Q: What does r2SCAN give for Ta₂Nb₃B₆ [Cmmm, No. 65]?
A: The Vzz(Ta) is 4.41 ×10²¹ V/m², the EFG asymmetry parameter η at the Ta site is 0.50, the size of the Ta NMR quadrupolar coupling CQ is 338 MHz and the frequency of the uppermost Ta NQR line is 70.6 MHz.

Q: What does r2SCAN give for MoO3 [P63/m] (at 600 K)?
A: The lattice thermal conductivity κL is 2.2 W/(m·K), the monoisotopic lattice thermal conductivity is 2.2 W/(m·K), the κL at 100 nm grain size is 1.9 W/(m·K), the lattice thermal diffusivity (D_lat) is 0.90 mm²/s, the ρc_v is 2.41 MJ/(m³ K) and the anharmonic phonon linewidth as a percentage of phonon frequency (weighted by heat capacity) is 5.4.

Task: estimate the r2SCAN result for Ba₂Ta₂O₇ [Imma, No. 74].
Answer: electron density-of-states effective mass 0.73 mₑ, NC (300 K) 1.6e+19 per cm³, energy of the next conduction band above the lowest one 0.12 eV, effective hole mass 2.3 mₑ, DOS effective mass m*_DOS (holes) 3.8 mₑ and 300 K effective density of valence-band states NV 1.9e+20 per cm³

Task: estimate the r²SCAN+rVV10 result for the Na₂MgCl₄ (111) surface [Fd3̄m, No. 227].
Answer: surface formation energy 0.5 J/m^2

Q: What does r²SCAN + spin-orbit coupling give for conduction-band electrons in rhombohedral perovskite potassium niobate?
A: The S (300 K, doping 1e+18 cm⁻³) is -587 μV/K, the S (300 K, doping 1e+19 cm⁻³) is -391 μV/K, the S (300 K, doping 1e+20 cm⁻³) is -209 μV/K and the S (300 K, doping 1e+21 cm⁻³) is -91 μV/K.

Q: What does HSE06 give for the MgCd₂S₂Te (112̄0) surface [P3m1, No. 156] (4.2 Å film)?
A: The surface ionization potential is 6.5 eV.

Experimentally, LaGaO3 (Pnma) has a volume of 11.74 Å³/atom (diffraction).
Task: estimate the HSEsol result for orthorhombic lanthanum gallate [Pnma, No. 62].
Answer: volume per atom 11 Å³/atom

Q: What does r2SCAN give for MnCo₂Ni₅ [Fmm2, No. 42]?
A: The density of states at the Fermi level is 0.74 per eV per atom.

Task: estimate the r²SCAN+rVV10 result for a chemically disordered alloy of MgTe₁₋ₓSeₓ (x = 0.111) [F4̄3m, No. 216].
Answer: alloy formation energy relative to the end members 5.7 meV/atom, regular-solution coefficient of the mixing energy 0.114 eV per shared site, density ρ 3.75 g/cm³ and departure of the cell volume from Vegard's law (positive if larger) -0.2 %

Q: What does r2SCAN give for the (110) surface of chalcopyrite BeSnAs2 [I-42d] (ending in As over BeSn)?
A: The out-of-plane displacement of outer arsenic atoms (positive away from the slab centre) is 0.08 Å.

Q: What does r²SCAN+rVV10 give for a film of TiW(100) [bcc (100)] on Pt(100)?
A: The work per unit area to separate the interface into two free surfaces is 5.78 J/m^2, the shortest nearest-neighbor distance across the interface is 2.36 Å and the work function difference (film minus the substrate) is -1.85 eV.

Task: estimate the r²SCAN+U+rVV10 result for NaMo6Cl13 [P-1].
Answer: E_hull 287 meV/atom and density ρ 3.70 g/cm³

In the lab, K2O (Fm-3m) shows a formation enthalpy of -86.4 kcal/mol, or -1.25 eV/atom (anti-fluorite, 298 K).
Q: What does optB88-vdW give for antifluorite potassium oxide?
A: The ΔHf is -1.3 eV/atom.

Q: What does r2SCAN give for spinel AgInCr₄S₈ (at 300 K)?
A: The frequency at which the normalised accumulated lattice thermal conductivity reaches 50% is 37 cm⁻¹ and the frequency at which the normalised accumulated lattice thermal conductivity reaches 90% is 149 cm⁻¹.

Task: estimate the r²SCAN+U result for chromium niobate (CrNbO₄) [I4̄m2, No. 119].
Answer: effective mass of electrons 0.57 mₑ

Task: estimate the r2SCAN result for Sc2Pd2Ge3 [Cmcm].
Answer: shortest Ge–Ge bond length 2.40 Å, minimum Pd–Ge interatomic distance 2.44 Å and minimum Sc–Ge interatomic distance 2.87 Å

Task: estimate the MACE-MPA-0 (machine-learned potential) result for MnInSn [P4/mbm, No. 127].
Answer: second-order elastic constant C44 32.02 GPa, maximum phonon frequency at Γ (simulation cell) 169.7 cm⁻¹, VRH Poisson's ratio 0.235, aggregate compressional wave velocity VP 3.364 km/s, transverse elastic wave velocity in the polycrystal 1.979 km/s and elastic Debye temperature θD 238.6 K

Task: estimate the r²SCAN+U result for Ti₄O₅ [I4/m, No. 87].
Answer: separation of the two highest valence bands in the VBM spin channel 0.05 eV

Q: What does r²SCAN+rVV10 with HSE06 band edges give for O on the F site in tin(II) monofluorophosphate (SnPO₃F) [P2₁/c, No. 14]?
A: The (0/−) thermodynamic transition level above the valence band edge is 1.56 eV and the (0/−) thermodynamic transition level below the conduction band edge is 2.90 eV.

Q: What does r2SCAN give for Mg3Ni2CuIn3 [P-62m]?
A: The CIE 1976 lightness is 81, the colour parameter a* is 0.00, the CIELAB b* is -3 and the chroma (C*ab) is 3.

Task: estimate the r2SCAN result for RbPb(CO₃)₂ [C2/c, No. 15].
Answer: calculated bandgap energy 0.0 eV

Q: What does r²SCAN+rVV10 give for C₂₅H₂₄AgN₈O₃P [P1, No. 1]?
A: The first-order pressure coefficient of the electronic gap is -86.8 meV/GPa, the calculated band gap volume deformation potential is 1.00 eV, the calculated volume deformation potential of the minimum direct band gap is 1.27 eV and the K is 11.5 GPa.

Q: What does r2SCAN give for SrMg₂Au₂ [P4/mmm, No. 123]?
A: The Sr 4d contribution to N(EF) in states per eV per Sr atom is 0.84 and the Au 5d contribution to N(EF) in states per eV per Au atom is 0.053.

Task: estimate the r2SCAN result for Fr₂NaGdF₆ [Fm3̄m, No. 225].
Answer: E_hull 0.0 meV/atom, density ρ 6.33 g/cm³ and ΔHf (incl. SOC) -3.511 eV/atom

Task: estimate the r2SCAN result for Er2SiO4Se [Pbcm].
Answer: fraction of the positive contribution to thermal expansion canceled by modes with negative Grüneisen parameters at 300 K (r2SCAN) 1 %, fully quasi-harmonic mean linear thermal expansivity at T = 300 K computed with r2SCAN 9.2 ppm/K and r2SCAN mismatch in average coefficient of linear thermal expansion at 300 K against a target of 17 × 10⁻⁶/K 8.3 ppm/K

Q: What does HSE06 + spin-orbit coupling give for conduction-band electrons in CaLaAl₃O₇ [P2₁, No. 4]?
A: The S (300 K, doping 1e+18 cm⁻³) is -408 μV/K, the S (300 K, doping 1e+19 cm⁻³) is -217 μV/K and the S (300 K, doping 1e+20 cm⁻³) is -71 μV/K.

Q: What does r2SCAN give for ScRh2Cu [P4/mmm]?
A: The Vzz(Cu) is -2.28 ×10²¹ V/m², the EFG asymmetry parameter η at the Cu site is 0.00, the size of the Cu NMR quadrupolar coupling CQ is 12.1 MHz and the frequency of the uppermost Cu NQR line is 6.06 MHz.

Q: What does HSE06 give for Hg2Mn2S3Te [Pm]?
A: The magnetic moment is 0.0 μ_B/atom.

Task: estimate the HSE06 result for iron(III) tellurite (Fe₂(TeO₃)₃) [P6₃/m, No. 176].
Answer: calculated minimum direct energy gap 3.90 eV

Task: estimate the r²SCAN+U result for YMnCrO₆ [P3̄1c, No. 163].
Answer: elastic stiffness constant C11 310 GPa, elastic stiffness constant C12 155 GPa, elastic stiffness constant C13 113 GPa, elastic stiffness constant C33 215 GPa, elastic stiffness constant C44 71.5 GPa and elastic stiffness constant C15 38.6 GPa

Q: What does r2SCAN give for Ta₂NiIr [P4/mmm, No. 123]?
A: The Vzz(Ta) is -6.67 ×10²¹ V/m², the size of the Ta NMR quadrupolar coupling CQ is 511 MHz, the frequency of the uppermost Ta NQR line is 108 MHz, the Vzz(Ni) is -3.91 ×10²¹ V/m² and the EFG asymmetry parameter η at the Ni site is 0.00.

Task: estimate the r²SCAN+rVV10 with HSE06 band edges result for Zn on the Te site in MgZn₂Te₃ [Cc, No. 9] (site 4a at 0.37 0.24 0.63, in the growth that favours it most).
Answer: defect formation energy at the valence band maximum (q = +2) 0.96 eV, defect formation energy at the valence band maximum (q = +1) 1.80 eV, defect formation energy at the valence band maximum (q = 0) 2.75 eV, defect formation energy at the valence band maximum (q = -1) 4.38 eV, defect formation energy at the valence band maximum (q = -2) 6.43 eV and defect formation energy at the valence band maximum (q = -3) 9.44 eV